Simulation summary

Experimentally, CuScO2 (P63/mmc) has a volume of 12.77 Å³/atom (50 K, diffraction).
Task: estimate the r²SCAN result for hexagonal delafossite CuScO2.
Answer: average volume per atom 12.7 Å^3/atom

Task: estimate the PBEsol result for tetragonal Ti2Co4CuRh intermetallic [P4/mmm, No. 123] (under 10 GPa).
Answer: average volume per atom 11.2 Å^3/atom

In the lab, BaMgSi (P4/nmm) shows a volume of 27.88 Å³/atom (diffraction).
Task: estimate the r²SCAN result for tetragonal barium magnesium silicide BaMgSi [P4/nmm, No. 129].
Answer: average volume per atom 28.4 Å^3/atom

As measured, SrBi2O6 (P-31m) at ambient pressure has a volume of 15.77 Å³/atom (diffraction).
Q: What does PBEsol give for trigonal strontium bismuth oxide SrBi2O6 [P-31m, No. 162] (under 6 GPa)?
A: The average volume per atom is 14.8 Å^3/atom.

Q: What does r2SCAN+rVV10 give for CaLa2N [R3m]?
A: The average volume per atom is 29.9 Å^3/atom.

Q: What does revTPSS give for orthorhombic strontium gallium sulfide SrGa2S4 [Fddd, No. 70]?
A: The average volume per atom is 23.6 Å^3/atom.

Task: estimate the LDA result for Ga5P2As2Sb [I-4m2].
Answer: average volume per atom 22.1 Å^3/atom

Q: What does r²SCAN give for orthorhombic thallium lead iridium oxide TlPbIrO4 [Imma, No. 74]?
A: The average volume per atom is 16.0 Å^3/atom.

Q: What does r²SCAN give for AgAu5Zn2 [Pbam]?
A: The average volume per atom is 16.6 Å^3/atom.

Task: estimate the PBEsol result for tetragonal La6FeCoSn2 intermetallic [I4mm, No. 107] (-3% uniaxial deformation along [100]).
Answer: average volume per atom 27.5 Å^3/atom

In experiments on BaSn2 (P-3m1), the volume is 34.65 Å³/atom (293 K, diffraction).
Q: What does r2SCAN+rVV10 give for trigonal BaSn2 intermetallic [P-3m1, No. 164]?
A: The average volume per atom is 35.2 Å^3/atom.

Q: What does r2SCAN+rVV10 give for triclinic V2WSiGe5 [P1, No. 1] (-3.6% uniaxial deformation along [010])?
A: The average volume per atom is 13.9 Å^3/atom.

Q: What does HSE06 give for rhombohedral strontium platinum arsenide Sr3PtAs2 [R-3c, No. 167]?
A: The average volume per atom is 30.4 Å^3/atom.

Task: estimate the r2SCAN+rVV10 result for triclinic C18H15N5O [P-1, No. 2].
Answer: average volume per atom 9.4 Å^3/atom

As measured, KInS2 (C2/c) has a volume of 27.91 Å³/atom (diffraction).
Task: estimate the vdW-DF2 result for monoclinic potassium indium sulfide KInS2 [C2/c, No. 15].
Answer: average volume per atom 30.2 Å^3/atom

Q: What does SevenNet-0 (machine-learned potential) give for rhombohedral cadmium iridium fluoride CdIrF6 [R-3, No. 148]?
A: The average volume per atom is 15.6 Å^3/atom.

Measurements on TiRu (Pm-3m) find a volume of 14.47 Å³/atom (diffraction).
Q: What does PET-OMat-S (machine-learned potential) give for B2 TiRu [Pm-3m, No. 221]?
A: The average volume per atom is 14.6 Å^3/atom.

Task: estimate the r²SCAN result for tetragonal Zr6CB5 [P4/mmm, No. 123].
Answer: average volume per atom 14.5 Å^3/atom

As measured, ZnCO3 (R-3c) has a volume of 9.39 Å³/atom (diffraction).
Task: estimate the r2SCAN+rVV10 result for smithsonite (ZnCO3).
Answer: average volume per atom 9.2 Å^3/atom

Task: estimate the PBEsol result for orthorhombic SiSn [Pmm2, No. 25].
Answer: average volume per atom 26.8 Å^3/atom

Q: What does SevenNet-0 (machine-learned potential) give for triclinic BaAg2SnSe3Te [P1, No. 1] (-1% (001) biaxial strain)?
A: The average volume per atom is 30.4 Å^3/atom.

Experiment gives Tl (P63/mmc) a volume of 28.04 Å³/atom (5 K, diffraction).
Task: estimate the RPBE result for hcp Tl.
Answer: average volume per atom 33.7 Å^3/atom

Q: What does PBEsol give for tetragonal In7NP6 [I-4m2, No. 119]?
A: The average volume per atom is 23.7 Å^3/atom.

Task: estimate the r²SCAN result for Mg2ZnCdO4 [P1] (P1 order).
Answer: average volume per atom 10.4 Å^3/atom

Task: estimate the r²SCAN result for rhombohedral BaGeF [R-3m, No. 166].
Answer: average volume per atom 24.0 Å^3/atom

Q: What does PBEsol give for monoclinic potassium rubidium silver oxide KRb2Ag3O6 [P2/m, No. 10]?
A: The average volume per atom is 16.6 Å^3/atom.

Task: estimate the MACE-MPA-0 (machine-learned potential) result for tetragonal RhPdZnAl intermetallic [P4mm, No. 99] (under 12 GPa).
Answer: average volume per atom 13.1 Å^3/atom

Task: estimate the r²SCAN result for trigonal lanthanum scandium platinum germanide LaScPt2Ge2 [P-3m1, No. 164].
Answer: average volume per atom 19.9 Å^3/atom

Task: estimate the PET-MAD-S 1.6 (machine-learned potential) result for orthorhombic Mo2CuGa intermetallic [Pmmm, No. 47].
Answer: average volume per atom 14.2 Å^3/atom

Task: estimate the MACE-MPA-0 (machine-learned potential) result for rhombohedral Li3SbS3 [R-3, No. 148] (+1% (0001) biaxial strain).
Answer: average volume per atom 21.0 Å^3/atom

As measured, WSe2 (P63/mmc) has a volume of 20.26 Å³/atom (diffraction).
Task: estimate the GFN1-xTB (tight binding) result for rhombohedral tungsten selenide WSe2 [R-3m, No. 166].
Answer: average volume per atom 17.9 Å^3/atom

Task: estimate the PBEsol result for trigonal TiSi2Se6 [P-31m, No. 162].
Answer: average volume per atom 20.1 Å^3/atom